BaBiF$_5$ [C2/c]
functional: r²SCAN
K/μ: 3.05
longitudinal speed of sound: 3.93 km/s
transverse elastic wave velocity v$_t$: 1.88 km/s
Debye-averaged speed of sound: 2.11 km/s
Debye temperature: 250 K
κ$_L$,min: 0.68 W m⁻¹ K⁻¹

Ba$_2$(C$_2$O$_4$)$_2$·7H$_2$O [C2/c]
functional: r2SCAN+rVV10
bulk elastic modulus: 41 GPa

KZnAs [P4/nmm]
functional: r2SCAN+rVV10
calculated direct band gap: 0.364 eV

BiScMoO$_6$ [P$\bar{3}$1c], (10$\bar{1}$2) surface, terminated by 2 O, with O beneath
functional: r²SCAN
γ$_{surf}$: 0.5 J/m2

C$_{10}$H$_9$ClN$_2$O$_4$ [Pc]
functional: HSE
calculated E$_g$: 3.7 eV

Ni$_4$Cu$_4$Ga [I4/mmm]
functional: r²SCAN
n(Ga 4p) per atom summed over filled states: 2.7
Ga 4p-band center vs. E$_F$ (occupied states): -4.43 eV

Ti$_3$VCo$_4$ [P4/mmm]
functional: r²SCAN
stiffness matrix element C$_{11}$: 288 GPa
stiffness matrix element C$_{12}$: 110 GPa
stiffness matrix element C$_{13}$: 117 GPa
stiffness matrix element C$_{33}$: 286 GPa
stiffness matrix element C$_{44}$: 94.6 GPa
stiffness matrix element C$_{66}$: 96.0 GPa

Pd$_5$B$_2$ on top of InAlP$_2$(001)
functional: r2SCAN with HSE06 band edges
remark: this method failed its lab check
Φ$_{Bn}$: 1.16 eV
Φ$_{Bp}$: 1.07 eV

C$_6$H$_5$BKN$_3$ [P$\bar{1}$]
functional: r2SCAN+rVV10
stiffness matrix element C$_{24}$: 1.1 GPa
stiffness matrix element C$_{25}$: -0.5 GPa
stiffness matrix element C$_{26}$: 0.9 GPa
stiffness matrix element C$_{34}$: 2.2 GPa
stiffness matrix element C$_{35}$: 0.2 GPa
stiffness matrix element C$_{36}$: 0.7 GPa

In$_4$C$_3$ [R$\bar{3}$m]
functional: GGA-PBEsol
formation energy per atom: 1.0 eV per atom

Pd$_5$HgP [P4/mmm]
functional: LDA (VWN)
electronic DOS in a window of about ±0.4 eV centered on the Fermi energy: 0.436 states/eV per atom

K$_3$ZnF$_6$ [P2$_1$/c]
functional: HSE
calculated E$_g$: 1.1 eV

trigonal TiSe$_2$(0001)/trigonal MgI$_2$(0001) junction
functional: r2SCAN+rVV10
remark: this method failed a lab check: work of separation
work per unit area to separate the interface into two free surfaces: 0.209 J/m2

U$_2$Cu$_2$In [P4/mbm]
functional: rev-vdW-DF2+SOC
remark: not the ground state
magnetization M: 1.0 μ_B/atom

Zn3As2 [P42/nmc]
functional: HSE
calculated min. direct gap: 0.62 eV
calculated band gap in the presence of spin-orbit coupling: 0.52 eV
calculated E$_g$^dir (with SOC): 0.52 eV
experimental value: Zn3As2 (I41/acd): band gap = 1.0 eV; Zn3As2 (α): band gap = 0.93 eV (298 K)

Y$_8$GeSb$_4$Se$_3$ [R$\bar{3}$m]
functional: r2SCAN+rVV10
average QTAIM charge of Y: 1.74 e
average QTAIM charge of Ge: -2.12 e
average QTAIM charge of Sb: -1.79 e
average QTAIM charge of Se: -1.54 e

YMgInTe$_3$ [Cmcm], (011) surface, Mg-terminated, with Te beneath, from the bulk band edges
functional: HSE
E$_{vac}$ − E$_{VBM}$: 4.8 eV

MgHgCd$_2$Se$_4$ [I$\bar{4}$2m], (110) surface, Cd$_2$Se$_2$-terminated, with MgHgSe$_2$ beneath, from the bulk band edges
functional: r2SCAN+rVV10
E$_{vac}$ − E$_{VBM}$: 6.0 eV

TaCo$_2$As$_2$ [P$\bar{3}$m1]
functional: HSE
calculated E$_g$: 0.0 eV

hexagonal GaN(0001)A with a hexagonal ZrB$_2$(0001) overlayer
functional: r2SCAN+rVV10 with HSE06 band edges
remark: this method failed a lab check: a barrier's change between two metals on one substrate
Φ$_{Bn}$: 1.44 eV
Φ$_{Bp}$: 1.76 eV

amorphous HfSiO4, C on O's site, mean over sites
functional: HSE
remark: this method failed its lab check; a learned potential made the glass
trap level E$_t$ − E$_v$ (-1/-2): 3.57 eV
trap depth E$_c$ − E$_t$ (-1/-2): 2.37 eV
trap level E$_t$ − E$_v$ (+1/-1): 3.30 eV
trap depth E$_c$ − E$_t$ (+1/-1): 2.64 eV
trap level E$_t$ − E$_v$ (0/-2): 3.53 eV
trap depth E$_c$ − E$_t$ (0/-2): 2.41 eV

CaScO(AsO$_4$) [C2/c]
functional: r2SCAN shifted to the HSE06 gap
threshold energy for direct absorption of 1 per micrometer: 5.07 eV
calculated absorption threshold measured from the band-gap energy: 0.22 eV
threshold energy for direct absorption of 10 per micrometer: 6.32 eV
direct contribution to the absorption coefficient at 589 nm: 0.00 per μm
ideal solar cell efficiency η (thickness L = 0.5 μm, direct absorption): 0.0 %

YSc$_2$Ru [Immm]
functional: r²SCAN
yttrium electric field gradient (V$_{zz}$): -7.46 ×10²¹ V/m²
η of the EFG at Y: 0.35
scandium electric field gradient (V$_{zz}$): 3.29 ×10²¹ V/m²
η of the EFG at Sc: 0.10
Sc NQCC (absolute value): 17.5 MHz
highest pure quadrupole resonance frequency of scandium: 3.74 MHz

Mg2FeIrO6 [R3]
functional: r2SCAN+U
magnetization M: 0.3 μ_B/atom